DFT results

- Ba<sub>2</sub>FeNbO<sub>6</sub> (space group P4/mmm), P4/mmm configuration, 67% heteroatomic pairs: GGA-PBEsol calculated band gap 0.00 eV
- Mn<sub>3</sub>SiTa<sub>2</sub> (space group R-3m): WC calculated band gap 0.00 eV
- Ba3La3ScSe8 (space group R-3m): HSE calculated band gap 0.00 eV
- F<sub>9</sub>K<sub>3</sub>Mg<sub>2</sub>Na (space group P-3m1): r²SCAN calculated band gap 0.00 eV
- Ca2MnN3 (space group Cmce): HSE calculated band gap 1.76 eV
- Mg3ZnSe4 (space group Cm): evGW0@r2SCAN calculated band gap 3.87 eV
- C12H11NO7 (space group P-1): HSE calculated band gap 3.60 eV
- Ca<sub>2</sub>LaO<sub>6</sub>Ta (space group Pc): HSE calculated band gap 5.76 eV
- Mn2PtNi9 (space group P-3m1): r²SCAN calculated band gap 0.00 eV
- Cl<sub>2</sub>CsHgNO<sub>3</sub> (space group P6<sub>3</sub>/mmc): GW (G₀W₀@r2SCAN) calculated band gap 6.07 eV; vs experimental value: band gap 3.1 eV
- BiNbNiO<sub>5</sub> (space group P-1): HSE calculated band gap 4.35 eV
- PdTi3S6 (space group P-31c): HSE calculated band gap 0.00 eV
- O<sub>8</sub>Rh<sub>3</sub>Sr<sub>2</sub> (space group C2/m): HSE calculated band gap 1.61 eV
- CuSO4 (space group Pban): HSE calculated band gap 3.34 eV
- Ba2ZrS4 (space group I4/mmm): revPBE calculated band gap 0.68 eV
- Ca<sub>9</sub>Ge<sub>5</sub> (space group P6<sub>3</sub>/m): r²SCAN calculated band gap 0.30 eV
- Rb₂LiU₂S₆ (space group No. 12): HSE calculated band gap 0.57 eV
- double perovskite AlO<sub>6</sub>Sr<sub>2</sub>Ta (space group Fm-3m), uniaxial strain ε = +1.2% along [001]: LDA calculated band gap 3.58 eV
- S (space group Cmcm): HSE06+D3 calculated band gap 2.05 eV; vs experimental value: S (Fddd): band gap 2.6 eV (300 K)
- AgTeTl (space group P4/nmm): mBJ calculated band gap 1.02 eV
- YBi2SbTe6 (space group P2/m): r2SCAN+rVV10 calculated band gap 0.58 eV
- KAgZrTe3 (space group P21/m): HSE calculated band gap 0.58 eV
- Hg<sub>2</sub>INaO<sub>6</sub> (space group R-3): HSE calculated band gap 2.10 eV
- orthorhombic CuO<sub>2</sub>Sr, [001], [100] shear strain component = +3.38%: HSE calculated band gap 0.00 eV; vs experimental value: unstrained CuO2Sr (Cmcm): band gap 1.42 eV (single crystal, 300 K, polarized absorption)
- MnO<sub>4</sub>Te (space group P2/c): HSE calculated band gap 1.59 eV
- C<sub>2</sub>HCl<sub>5</sub> (space group Pnma), uniaxial strain ε = +0.8% along [001]: SCAN0 calculated band gap 7.18 eV
- chalcopyrite MgP<sub>2</sub>Si: evGW0 calculated band gap 2.43 eV; vs experimental value: band gap 2.03 eV (chalcopyrite, 298 K, pseudodirect, E perpendicular to c, photoconductivity)
- AlInN<sub>3</sub>Sc (space group P3m1), ε = +2.4% along [0001], all other strain components zero: LDA calculated band gap 1.00 eV
- Bi<sub>2</sub>Mg<sub>5</sub> (space group C2/c): HSE calculated band gap 0.00 eV
- AgAl<sub>3</sub>Sc<sub>2</sub>Se<sub>8</sub> (space group Imm2): B1WC calculated band gap 1.24 eV
- full-Heusler HfRu<sub>2</sub>Sn: HSEsol calculated band gap 0.34 eV
- SnBi2Se2Te2 (space group I-4m2): r²SCAN calculated band gap 0.00 eV